Measurements on SrO (Fm-3m, Z = 4, powder, X-ray diffraction) yield a cell volume V of 137.4 Å³.
By experiment, one obtains for H7C6INCl (Pca21, 64 atoms per cell, 123 K, diffraction) a cell volume V of 875.9 Å³.
Measurements on Pb10Cl2(PO4)6 (apatite, P63/m, Z = 1) yield a cell volume V of 626.7 Å³.
By experiment, one obtains for RbSi (P-43n, 64 atoms per cell, 293 K, diffraction) a cell volume V of 2218 Å³.